Simulation summary

At the r²SCAN+rVV10 level, Ba<sub>4</sub>SbSe<sub>2</sub> [I4<sub>1</sub>/amd, no. 141] shows a mean atomic volume of 41 Å³/atom.
As measured, RbClO3 (R3m) has a volume of 17.51 Å³/atom (diffraction). According to HSEsol, RbClO<sub>3</sub> [R3m, no. 160] has a mean atomic volume of 17 Å³/atom.